Calculated properties

Within DFT-r2SCAN, LiLaTe2 in R-3m is found to have a volume of 32.1 Å³ per atom.
ordered Ga0.5Al0.5P in P3m1 (+1% biaxial strain in the (0001) plane) was studied in DFT-r2SCAN, where its volume equals 20.9 Å³ per atom.
Within DFT-r2SCAN, HfN6 in P63/m is found to have a volume of 13.6 Å³ per atom.
Within DFT-r2SCAN, Na3OsN3 in Cmc21 is found to have a volume of 14.9 Å³ per atom.
strontium digallide in P6/mmm was studied in DFT-r2SCAN, where its volume equals 25.7 Å³ per atom.
Within PET-OMAD-S (machine-learned potential), Ga2PSb in P-4m2 is found to have a volume of 24.0 Å³ per atom.
K2LiCoBr6 in P-3m1 was studied in r2SCAN+rVV10, where its volume equals 27.4 Å³ per atom.
hexagonal LiZnSb in P63mc was studied in DFT-r2SCAN, where its volume equals 20.3 Å³ per atom.
In experiments on YBO3 (Cmcm), the volume is 10.89 Å³/atom (diffraction). Within DFT-r2SCAN, yttrium borate in Cm is found to have a volume of 10.8 Å³ per atom.
BaBe2Si2 in I4/mmm was studied in DFT-r2SCAN, where its volume equals 17.8 Å³ per atom.
Within HSEsol, CsMgAuSe2 in Cmme is found to have a volume of 29.1 Å³ per atom.
When PbHfO3 (Pbam) is measured, the volume is 14.12 Å³/atom (diffraction). Within DFT (LDA), lead hafnate in Amm2 is found to have a volume of 13.8 Å³ per atom.
When NaTaO3 (Pm-3m) is measured, the volume is 12.15 Å³/atom (diffraction). cubic NaTaO3 in Pm-3m was studied in DFT-PBE, where its volume equals 12.6 Å³ per atom.
Within r2SCAN+rVV10, KScTe2 in R3m is found to have a volume of 32.1 Å³ per atom.
When unstrained InN (P63mc) is measured, the volume is 15.39 Å³/atom (diffraction). hexagonal indium(III) nitride (+1.2% biaxial strain in the (0001) plane) was studied in GFN1-xTB (tight binding), where its volume equals 17.7 Å³ per atom.
Within r2SCAN+rVV10, AgScTe2 in R-3m is found to have a volume of 26.4 Å³ per atom.
Ca3FeO4 in R-3m was studied in DFT-HSE06, where its volume equals 12.7 Å³ per atom.
Within DFT-r2SCAN, K2NiF4-type Rb2MgF4 is found to have a volume of 16.3 Å³ per atom.
ordered Cd0.5Zn0.5S in P-4m2 was studied in PBE+D3(BJ), where its volume equals 22.5 Å³ per atom.
Within r2SCAN+rVV10, K4Ra2SnAs4 in P63 is found to have a volume of 35.7 Å³ per atom.
In experiments on NbSiAs (P4/nmm) at ambient pressure, the volume is 16.04 Å³/atom (diffraction). Within DFT-PBE, NbSiAs in P4/nmm (at 4 GPa) is found to have a volume of 15.9 Å³ per atom.
AgAsF4 in Cmmm (at 8 GPa) was studied in MACE-MPA-0 (machine-learned potential) (remark: doubtful: it relaxed to a cell whose proportions differ from the given one's by over 8%), where its volume equals 14.8 Å³ per atom.
Mn4Pt3Sb4 in P-43m was studied in DFT-PBE, where its volume equals 20.6 Å³ per atom.
In the lab, ZnTe (P63mc) shows a volume of 27.59 Å³/atom (diffraction). Within Stillinger-Weber (force field), wurtzite ZnTe in P63mc is found to have a volume of 28.4 Å³ per atom.
Within DFT-r2SCAN, KPt4P in P-1 is found to have a volume of 25.6 Å³ per atom.
LuIr2B2 in I4/mmm was studied in DFT-r2SCAN, where its volume equals 13.1 Å³ per atom.
La2TeO6 in P21 (no spin) was studied in r2SCAN+rVV10, where its volume equals 15.1 Å³ per atom.
Within r2SCAN+D4, perchloric anhydride in C2/c is found to have a volume of 14.0 Å³ per atom.
Measurements on unstrained BP (F-43m) find a volume of 11.77 Å³/atom (diffraction). wurtzite boron phosphide in P63mc (-2.4% biaxial strain in the (11-20) plane) was studied in DFT-PBEsol, where its volume equals 11.1 Å³ per atom.
Measurements on NbB (Cmcm) find a volume of 11.39 Å³/atom (diffraction). CrB-type NbB in Cmcm was studied in DFT-r2SCAN, where its volume equals 11.4 Å³ per atom.
Within rev-vdW-DF2, hafnium disulphide in P63/mmc is found to have a volume of 22.0 Å³ per atom.
Within DFT-r2SCAN, CsYMgTe2Se in Cmcm is found to have a volume of 35.6 Å³ per atom.